Calculated properties

When HfTaSi3C5 (space group Cm) is calculated with SevenNet-l3i5 (machine-learned potential), the volume is 12.2 Å³/atom. When sigma-Ta2Al (+2.4% biaxial strain in the (110) plane) is calculated with PET-OMAD-S (machine-learned potential), the volume is 17.2 Å³/atom. When CePdIn4 (space group No. 63) is calculated with r²SCAN, the volume is 23.8 Å³/atom. We ran HSE06 on Ga2TaSbO8 (space group No. 65) (at 6 GPa) and found that its volume is 10.6 Å³/atom. We ran r²SCAN on pyrite-type MnSe2 and found that its volume is 21.9 Å³/atom. Measurements on it find a volume of 22.02 Å³/atom (diffraction). We ran PBEsol on Sn2Pb5Si (space group No. 156) and found that its volume is 36.5 Å³/atom. We ran r²SCAN on LiRuPdSb (space group No. 129) and found that its volume is 15.0 Å³/atom. When AcPaPt2Ge2 (space group P-3m1) is calculated with r²SCAN, the volume is 22.2 Å³/atom. When CaMgSi (space group No. 62) is calculated with r²SCAN, the volume is 22.8 Å³/atom. Measurements on it find a volume of 22.93 Å³/atom (296 K, diffraction). When HfNiAl (space group No. 189) (-3.6% uniaxial strain along [1-100]) is calculated with r²SCAN, the volume is 15.3 Å³/atom. We ran HSE06 on SrLa3MgAlO8 (space group No. 38) and found that its volume is 13.1 Å³/atom. We ran r²SCAN on K3Sr2PtO6 (space group No. 12) and found that its volume is 16.2 Å³/atom. We ran PBEsol on Cs2AgInCl6 double perovskite and found that its volume is 28.0 Å³/atom. Experimentally, it has a volume of 28.68 Å³/atom (213 K, diffraction). We ran r2SCAN+rVV10 on C11H24N2O4 (space group P1) and found that its volume is 7.7 Å³/atom. In the lab, it shows a volume of 8.18 Å³/atom (150 K, diffraction). When Te2I (space group No. 12) is calculated with PET-OMat-S+D3(BJ) (machine-learned potential), the volume is 38.0 Å³/atom. Experimentally, Te2I (Pnma) has a volume of 35.98 Å³/atom (diffraction). We ran r²SCAN on Pd4GaBi5 (space group C2/m) and found that its volume is 23.9 Å³/atom. We ran B3LYP on cubic Laves phase ZrMo2 and found that its volume is 18.6 Å³/atom. When it is measured, the volume is 18.36 Å³/atom (diffraction). We ran rVV10 on Xe (space group No. 229) and found that its volume is 55.5 Å³/atom. When PdPtTe2 (space group No. 164) (1 + 1 superlattice) is calculated with PBEsol, the volume is 21.2 Å³/atom. When Ta3NbC5 (space group Cm) is calculated with MACE-MPA-0 (machine-learned potential), the volume is 12.3 Å³/atom. We ran r²SCAN on Na6CdCl8 (space group Fm-3m) and found that its volume is 23.5 Å³/atom. We ran PBEsol on TlLi2BiCl6 (space group No. 148) (at 1 GPa) and found that its volume is 26.8 Å³/atom. We ran r2SCAN+rVV10 on KBaBi (space group No. 194) and found that its volume is 40.0 Å³/atom. When AgSnSb (space group F-43m) is calculated with r²SCAN, the volume is 26.3 Å³/atom. When C30H40FeN2S6 (space group No. 2) is calculated with r2SCAN+rVV10, the volume is 9.8 Å³/atom. We ran r2SCAN+rVV10 on Ba7BiSe5 (space group No. 63) and found that its volume is 38.9 Å³/atom. When AuSnAs (space group P3m1) is calculated with SevenNet-0 (machine-learned potential), the volume is 23.0 Å³/atom. We ran r2SCAN+U on FePO4·2H2O (space group P21/c) and found that its volume is 9.5 Å³/atom. Experiment gives FePO4·2H2O (P21/c) a volume of 9.51 Å³/atom (diffraction). We ran PBEsol on RbKPb2Bi2 (space group No. 156) and found that its volume is 40.2 Å³/atom. We ran r²SCAN on NaBa3Eu3Si6O20 (space group No. 40) and found that its volume is 14.9 Å³/atom. In experiments on NaBa3Eu3Si6O20 (Ama2), the volume is 14.87 Å³/atom (293 K, diffraction). We ran PBEsol on chalcopyrite LiInTe2 (+2.4% biaxial strain in the (110) plane) and found that its volume is 33.3 Å³/atom. When Al2BiP (space group No. 122) is calculated with r2SCAN+rVV10, the volume is 25.4 Å³/atom.